Simulation summary

With PBEsol, we obtain for tetragonal LiGaSe₂ (lithium gallium selenide) (space group I4̄2d, tetragonal) a harmonic average of the effective mass of holes over crystal directions of 0.429 mₑ, a shear modulus (VRH average) of 17.03 GPa, an E_Hill of 44.56 GPa, an elastic stiffness constant C11 of 54.37 GPa and an elastic stiffness constant C12 of 25.73 GPa.

Calculations on orthorhombic BaH₂TeO₂F₄ (space group Pmn2₁, orthorhombic) with r2SCAN yield a low-frequency dielectric constant of 10.4.

With PBEsol with the coupling to phonons, we obtain for LiAl3 (space group P63/mmc) a linear specific heat coefficient of 5.00 mJ/(mol K²).

With r2SCAN, we obtain for monoclinic Sr₂CoAlO₅ (strontium cobalt aluminum oxide) (space group Cc, monoclinic) a volumetric mass density of 4.82 g/cm3 and an atomization energy per atom of 5.58 eV atom⁻¹.

With PBEsol, we obtain for tetragonal Ta₃HfC₄ (tantalum hafnium carbide) (space group I4/mmm, tetragonal) a lowest Γ-point phonon frequency excluding acoustic modes (imaginary reported as negative) of 117.6 cm⁻¹, a basal-plane ρ_e-ph at room temperature of 15.66 micro-ohm cm, a ρ_c (phonon-limited, 300 K) of 20.52 micro-ohm cm, a λ_ep of 0.648 and an electronic mean free path ℓ at room temperature of 5.497 nm.

Calculations on tetragonal ScTaO₄ (scandium tantalum oxide) (space group I4₁md, tetragonal) with r2SCAN yield a magnetic moment of 0.00 μB per atom.

Calculations on tetragonal RbBeVS₄ (rubidium beryllium vanadium sulfide) (space group I4̄, tetragonal) with r²SCAN+rVV10 yield a volumetric mass density of 2.75 g/cm3, an energy above the convex hull of competing phases of 34 meV atom⁻¹ and an atomization energy per atom of 4.30 eV atom⁻¹.

With WC, we obtain for CuAu-ordered InGaP₂ (space group P4̄m2, tetragonal) a calculated electronic band gap of 0.87 eV. In the lab, Ga0.5In0.5P (alloy, F-43m) shows a band gap of 1.9 eV (298 K, direct, random alloy (disordered Ga/In)).

Calculations on tetragonal CsAsH₂ (space group P4/mbm, tetragonal) with r²SCAN+rVV10 yield a volumetric mass density of 3.81 g/cm3, an energy above the convex hull of competing phases of -21 meV atom⁻¹ and an atomization energy per atom of 2.47 eV atom⁻¹.

Calculations on zinc blende BN ((110) in-plane biaxial strain of +1%) with PBEsol (remark: without LO-TO splitting) yield a top zone-centre optical mode of 1042 cm⁻¹. Experiment gives unstrained BN (zinc blende (cubic), F-43m) a highest zone-centre phonon of 1056 cm⁻¹ (Raman scattering).

Calculations on beta-Sn3N4 (space group P63/m) with PBEsol+D3 yield a calculated electronic band gap of 0.00 eV. Measurements on Sn3N4 (γ, spinel, Fd-3m) find a band gap of 1.55 eV.

Calculations on hexagonal TaTiCo₆ intermetallic (space group P6̄m2, hexagonal) with r2SCAN yield a lowest Γ-point phonon frequency excluding acoustic modes (imaginary reported as negative) of 126.4 cm⁻¹.

With r2SCAN, we obtain for LiMgHgIn (space group F-43m) a ΔE_f of -0.21 eV atom⁻¹.

Calculations on tetragonal Na₂Ba₂OTe₂ (space group I4/mmm, tetragonal) with HSE06 yield a cell volume per atom of 32.8 A^3/atom.

Calculations on anatase TiO2 (space group I41/amd) (at 4.5 GPa) with LDA yield a lowest Γ-point phonon frequency excluding acoustic modes (imaginary reported as negative) of 159.0 cm⁻¹.

With an optimally tuned hybrid with spin-orbit coupling, we obtain for monoclinic Rb₂MoSe₄ (rubidium molybdenum selenide) (space group P2₁/m, monoclinic) a calculated electronic band gap of 2.27 eV.

Calculations on orthorhombic Cs₄RbMnS₄ (cesium rubidium manganese sulfide) (space group I222, orthorhombic) with PBE yield a maximum local magnetic moment of 3.28 Bohr magnetons, a μ_0M_s of 0.00 T and an energy of the lowest non-ferromagnetic order relative to the ferromagnetic state of -2.7 meV per magnetic atom.

With PET-MAD, harmonic (on a structure that the potential relaxed and DFT didn't), we obtain for tetragonal BaPdH₂ (barium palladium hydride) (space group P4/mmm, tetragonal) (element: H) a lowest Γ-point optical phonon frequency from a machine-learned potential (negative if imaginary) of 102 cm⁻¹, an ω_max(Γ) (MLIP, no LO-TO splitting) of 936 cm⁻¹, a MLIP-predicted frequency of the softest cell-doubling mode (negative for an unstable mode) of -638 cm⁻¹, a most negative phonon frequency (MLIP, 0 if no imaginary modes) of -638 cm⁻¹ and a highest phonon frequency from a machine-learned interatomic potential of 947 cm⁻¹.

Calculations on ZnBe2S3 (space group Cmc21) with AMSET (r²SCAN's bands fitted to HSE06's, with spin-orbit coupling) yield a POP share of the total hole scattering rate at room temperature (pure crystal) of 89 %.

With r2SCAN, we obtain for trigonal La₉Co intermetallic (space group P3̄m1, trigonal) a ΔE_f of -0.02 eV atom⁻¹.

With r²SCAN0, we obtain for Si2O3(SO4) (space group C2) a calculated electronic band gap of 9.08 eV.

With r2SCAN, we obtain for triclinic CoRu₂Ga₃Ge₂ (cobalt ruthenium gallium germanide) (space group P1̄, triclinic) a ΔE_f of -0.28 eV atom⁻¹.

With PBEsol, we obtain for hexagonal HfTaN₂ (hafnium tantalum nitride) (space group P6̄m2, hexagonal) a DOS within ~0.2 eV of E_F of 0.320 states/eV per atom, an average band velocity magnitude at E_F of 4.974 10⁵ m/s, a Drude ħω_p (rms average over x, y and z) of 4.539 eV, an ab-plane unscreened plasma frequency of 3.694 eV, a bare c-axis plasma frequency ω_p,c of 5.874 eV and a bulk resistivity × MFP, directional mean of 12.97 10⁻¹⁶ Ω m².

With rev-vdW-DF2, we obtain for orthorhombic ScOI (space group Pmmn, orthorhombic) a ΔE_f of -2.65 eV atom⁻¹.

With r2SCAN, we obtain for orthorhombic LiNbO₃ (lithium niobium oxide) (space group Ama2, orthorhombic) a ΔE_f of -2.61 eV atom⁻¹. When LiNbO3 (rhombohedral, R3c) is measured, the formation enthalpy is -1342 kJ/mol, or -2.782 eV/atom (powder, 298 K, oxide melt solution calorimetry with thermochemical cycle).

Calculations on tetragonal BaMnSb₂ (barium manganese antimonide) (space group P4/nmm, tetragonal) with r2SCAN yield a maximum local magnetic moment of 4.19 Bohr magnetons, a μ_0M_s of 0.00 T, a modulus of the electron spin polarization P(E_F) of 0.0 % and an energy of the lowest non-ferromagnetic order relative to the ferromagnetic state of -325 meV per magnetic atom. When BaMnSb2 (I4/mmm) is measured, the ordered moment is 3.95 μB (for Mn, at 4 K, by neutron diffraction, on a single crystal).

Calculations on K4ZnP2 (space group R-3m) with r²SCAN, of the electrons alone, at long wavelengths yield an optical birefringence of 0.320 and a refraction index of 2.058.

With r²SCAN+rVV10, we obtain for orthorhombic RaAgO₂Br (space group Cmcm, orthorhombic) a volumetric mass density of 6.18 g/cm3, an energy above the convex hull of competing phases of 30 meV atom⁻¹ and an atomization energy per atom of 3.87 eV atom⁻¹.

With PBE, we obtain for hexagonal WNiP (tungsten nickel phosphide) (space group P6̄2m, hexagonal) a magnetic moment of 0.00 μB per atom.

Calculations on Cs2Pd3S4 (space group Fmmm) with PBE yield a cell volume per atom of 28.3 A^3/atom. In the lab, Cs2Pd3S4 (C2/m) shows a volume of 25.94 Å³/atom (diffraction).

Calculations on triclinic TeI₆ (space group P1̄, triclinic) with r²SCAN+rVV10 yield a volumetric mass density of 4.59 g/cm3 and an atomization energy per atom of 1.59 eV atom⁻¹.

With r2SCAN, we obtain for orthorhombic Co₃Be₂Si (cobalt beryllium silicide) (space group Immm, orthorhombic) a magnetic moment of 0.00 μB per atom.